According to DFT (r2SCAN), Cr4B (space group Cmcm, orthorhombic) has a V/N of 11 Å³/atom.

At the PET-OMat-S (machine-learned potential) level, δ-AuSn shows a V/N of 24 Å³/atom. In experiments on it, the volume is 22.35 Å³/atom (diffraction).

At the DFT (r2SCAN) level, Ag3PO4 (space group Pmn21) shows a V/N of 14 Å³/atom. In the lab, Ag3PO4 (P-43n) shows a volume of 13.68 Å³/atom (diffraction).

At the hybrid DFT (HSE06) level, RbInBr4 (space group Pnna, orthorhombic) shows a V/N of 42 Å³/atom.

At the DFT (r2SCAN) level, Y2Rh3AuGe4 (space group P-4m2, tetragonal) shows a V/N of 18 Å³/atom.

According to DFT (r2SCAN), NbRhZn2 (space group Pmmn, orthorhombic) has a V/N of 15 Å³/atom.

According to DFT-PBEsol, Ge13C (space group Imm2, orthorhombic) has a V/N of 21 Å³/atom.

According to DFT (r2SCAN), LaNiSn (space group Pnma) has a V/N of 22 Å³/atom.

At the PET-OMAD-S (machine-learned potential) level, RbNbO3 (space group R3m) shows a V/N of 13 Å³/atom. In the lab, RbNbO3 (P-1) shows a volume of 17.27 Å³/atom (diffraction).

At the DFT (r2SCAN) level, Cu2In3Ga (space group P-4m2, tetragonal) shows a V/N of 20 Å³/atom.

At the DFT (LDA) level, FeSc3N (space group Pm-3m, cubic) shows a V/N of 15 Å³/atom.

At the DFT (r2SCAN) level, Sc4AuGa3 (space group P4/mmm) shows a V/N of 19 Å³/atom.

At the r2SCAN+U level, CsK2VF6 (space group P2_1/c, monoclinic) shows a V/N of 18 Å³/atom.

According to AM05, Ba4N2HI (space group R-3m, rhombohedral) (+1.5% uniaxial strain along [0001]) has a V/N of 28 Å³/atom.

At the r2SCAN+rVV10 level, La2InBi4 (space group P-4m2) shows a V/N of 33 Å³/atom.

According to r2SCAN+U, CoB2S4O16 (space group P2_1/c, monoclinic) has a V/N of 12 Å³/atom.

At the DFT (r2SCAN) level, NdCu2Ge2 (space group I4/mmm, tetragonal) shows a V/N of 17 Å³/atom.

At the r2SCAN+U level, BaMnGaF7 (space group C2/c, monoclinic) shows a V/N of 13 Å³/atom. As measured, it has a volume of 13.45 Å³/atom (293 K, diffraction).

At the PET-OMAD-S (machine-learned potential) level, Sr3Ca3Ag4Zn2 (space group C2/m, monoclinic) shows a V/N of 26 Å³/atom.

According to r2SCAN+D4, Al4TeSeS2Br4 (space group P1) has a V/N of 29 Å³/atom.

According to r2SCAN+rVV10, MgCdTe2 (space group R32, rhombohedral) has a V/N of 42 Å³/atom.

At the HSE06+D3 level, 1T-HfSe2 (-1.5% uniaxial strain along [0001]) shows a V/N of 25 Å³/atom.

At the r2SCAN+U level, Cr2NbO6 (space group P63/mcm) shows a V/N of 10 Å³/atom.

According to SG4, hexagonal GeO2 (-3% biaxial strain in the (0001) plane) has a V/N of 13 Å³/atom. Experiment gives unstrained GeO2 (P3121) a volume of 13.54 Å³/atom (298 K, diffraction).